Calculated properties

* Ni1 Rh1 Sn1 Ti1 in F-43m: r²SCAN shortest Ni–Sn distance 2.69 Å, shortest Ti–Ni distance 2.69 Å, shortest Ti–Rh distance 2.69 Å
* melt-quenched amorphous germanium-silicon-tellurium-selenium (12 at.% Ge, 15 at.% Si, 38 at.% Te and 35 at.% Se): r²SCAN+rVV10 (remark: a learned potential made the glass; its conductivities tend to be high) Cahill-Pohl minimum thermal conductivity at 300 K 0.23 W m-1 K-1, high-temperature limit of the Cahill-Pohl minimum thermal conductivity 0.23 W m-1 K-1, speed of sound (longitudinal) 2.11 km/s, transverse sound speed cT 1.11 km/s
* melt-quenched amorphous SiO2, Li interstitial defect, site average: HSE06 (remark: this method missed its lab check; a learned potential made the glass; HSE06 spreads holes too much in silica) vertical trap level above the valence band edge for q = 0 → +1 3.63 eV, EC − Et, vertical transition 0 → +1 3.86 eV
* Ca1 Mn4 Sb12 in Im-3: r²SCAN size of the spin moment per manganese atom with spin-orbit interaction included 3.62 Bohr magnetons
* Cr2 N5 Nb2 Ta1 in Imm2, at 10 GPa: HSE06 magnetization M 0.48 μB/atom
* In1 N1 O1 Zn1 in Pmc2_1, for T = 300 K: r²SCAN median mean free path of heat-carrying phonons 130 nm, v_median of heat-carrying phonons 2.5 km/s, median τ of heat-carrying phonons 46 ps
* theta-Al2O3, N-on-O substitution adjacent to a missing Al atom: r²SCAN (remark: N_O–v_Al can rearrange into a lower defect) (1+/0) CTL above the VBM 1.69 eV, (0/2-) CTL above the VBM 1.74 eV
* Ni3 Ti2 Zr3 in P6_3/mcm: r²SCAN C11 212 GPa, C12 102 GPa, C13 96.7 GPa, C33 202 GPa, C44 31.4 GPa
* double perovskite Ba2ZnMoO6, missing Mo atom: r²SCAN with HSE06 band edges (2-/6-) CTL above the VBM 2.33 eV, (2-/6-) CTL below the CBM 1.30 eV
* melt-quenched amorphous Ca-doped SiO2 (21 cation % Ca): r²SCAN+rVV10 (remark: a learned potential made the glass) mass density 2.431 g/cm3, modulus of elasticity 64.863 GPa, average cation coordination number 4.357, avg. bond length 1.828 Å, energy of formation ΔEf -3.049 eV atom⁻¹
* Ag2 Se1 Si1 Te2 in Cmc2_1: r²SCAN and r²SCAN+rVV10 optical permittivity ε_opt 9.71, ionic dielectric constant 2.54, optical index n 3.12, birefringence 0.251, reflectance R (hν < Eg) 0.264, electronic polarisability 29.7 Å³ per formula unit
* Rh3Si in I4/mcm: r²SCAN E_f -0.52 eV atom⁻¹
* A15 Nb3Ga in Pm-3n, (211) surface: PBEsol workfunction 3.98 eV
* tetragonal MnFeAs in P4/nmm: r²SCAN shear modulus 52 GPa, modulus of elasticity 132 GPa
* Ag3 B1 O3 in R-3c, holes: r²SCAN + spin-orbit coupling (remark: The undoped crystal's own electrons and holes change the coefficient by 10 μV/K or more up to 10¹⁸ per cm³ at 900 K, and the second set's often at heavier doping and lower temperature too. Those values hang on the gap, and on giving electrons and holes the same relaxation time. r2SCAN usually makes a gap too narrow. HSE06 gives these bands a gap of 2.20 eV) 300 K Seebeck coefficient when doped to 1e+18 carriers per cubic centimeter 724 μV/K, 300 K Seebeck coefficient when doped to 1e+19 carriers per cubic centimeter 526 μV/K, 300 K Seebeck coefficient when doped to 1e+20 carriers per cubic centimeter 327 μV/K, 300 K Seebeck coefficient when doped to 1e+21 carriers per cubic centimeter 125 μV/K
* Ni1 O4 Pt1 Zn1 in Imma: r²SCAN+U and HSE06 ωLO,max 675 cm-1
* C18H16 in C2/c: r²SCAN+rVV10 effective mass of holes in the b direction 2.4 m_0, effective hole mass along a direction 2° from the a axis 35 m_0
* As3 Ga4 In2 Sb3 in P31m, (10-10)-oriented surface, 19.1 Å thick layer: r²SCAN+SOC (remark: doubtful: it includes the strain energy of another functional's geometry) surface energy γ 0.49 J/m²
* perovskite CaFeO3 in Pnma: r²SCAN mean local plus induced spin moment per Fe atom 3.93 Bohr magnetons
* rhombohedral AgScO2 (11-20)/monoclinic ZnV2O6 (201): r²SCAN+rVV10 W_sep 0.77 J/m², shortest interatomic distance across the interface 1.85 Å, interface dipole (ID) -1.50 eV
* Ir1 S1 Si1 in P2_1/c, holes: HSE06 + spin-orbit coupling 900 K Seebeck coefficient when doped to 1e+18 carriers per cubic centimeter 710 μV/K, 900 K Seebeck coefficient when doped to 1e+19 carriers per cubic centimeter 512 μV/K, 900 K Seebeck coefficient when doped to 1e+20 carriers per cubic centimeter 321 μV/K, 900 K Seebeck coefficient when doped to 1e+21 carriers per cubic centimeter 154 μV/K
* Cd2 Hg1 S3 in Cmc2_1, (110)-oriented surface, terminated by HgCdS2 over Cd2S2, from the bulk band edges: HSE06 surface EA 4.77 eV
* Ba1 Bi2 Mg2 in I4/mmm: HSE06 calculated Eg^dir 0.904 eV
* Cs2AgBiBr6 in Fm-3m: PBEsol calculated energy band gap 1.10 eV [expt.: band gap = 1.95 eV (double perovskite, diffuse reflectance)]